1. MgRuO4 in P2/c: DFT-r2SCAN E_form -1.62 eV atom⁻¹
2. GaAlAsSb in P3m1: DFT (LDA) (remark: doubtful: it includes the strain energy of another functional's geometry) E_form -0.22 eV atom⁻¹
3. Ta6GaSi in P-6m2: AM05 (remark: doubtful: it includes the strain energy of another functional's geometry) E_form -0.07 eV atom⁻¹
4. B2SeS2 in C2/c: r²SCAN+rVV10 E_form -0.36 eV atom⁻¹
5. Ba2La3Si7 in P-62m: DFT-r2SCAN E_form -0.67 eV atom⁻¹
6. MnPt14Cu in P4/mmm: DFT-r2SCAN E_form -0.16 eV atom⁻¹
7. Ba6PtAu2S in R3: DFT-r2SCAN E_form -0.96 eV atom⁻¹
8. Sn3TaSe6Te2 in P2/m: rVV10 E_form -0.31 eV atom⁻¹
9. In2CO in R-3m: optB86b-vdW (remark: doubtful: it includes the strain energy of another functional's geometry) E_form -0.10 eV atom⁻¹
10. CuCoAlO4 in P4_122: r²SCAN+U E_form -1.84 eV atom⁻¹
11. Hf6Bi2P in P-62m: DFT-HSE06 (remark: doubtful: it includes the strain energy of another functional's geometry) E_form -0.52 eV atom⁻¹
12. Sc5Ge4Se14 in C2/m: r²SCAN+rVV10 E_form -1.15 eV atom⁻¹
13. InVO4 in Cmcm: DFT-r2SCAN E_form -2.31 eV atom⁻¹
14. NbW2Pt2Si6 in Cm: DFT (LDA) (remark: doubtful: it includes the strain energy of another functional's geometry) E_form -0.33 eV atom⁻¹
15. Tl2YUSe4 in P2/m: r²SCAN+rVV10 E_form -1.40 eV atom⁻¹
16. HgCdZn in Ama2: r²SCAN+rVV10 E_form 0.07 eV atom⁻¹
17. Sc2RuPt in Fm-3m: DFT-HSE06 (remark: doubtful: it includes the strain energy of another functional's geometry) E_form -1.15 eV atom⁻¹
18. Ag3Bi7S12 in C2/m: DFT-r2SCAN E_form -0.37 eV atom⁻¹
19. La5Al in C2/m: DFT-r2SCAN E_form -0.12 eV atom⁻¹
20. orthorhombic copper diselenide: DFT-r2SCAN E_form -0.13 eV atom⁻¹; vs observed: formation enthalpy = -43.1 kJ/mol (at 298 K, by calorimetry)
21. Y8AsP3Te3 in R-3m: r²SCAN+rVV10 E_form -1.66 eV atom⁻¹
22. GeMnSe4 in C2/m: DFT-PBEsol (remark: doubtful: it includes the strain energy of another functional's geometry) E_form -0.33 eV atom⁻¹
23. CaScBi in I4/mmm: r²SCAN+rVV10 E_form -0.83 eV atom⁻¹
24. Li2FeGaO4 in Pc: DFT-r2SCAN E_form -2.06 eV atom⁻¹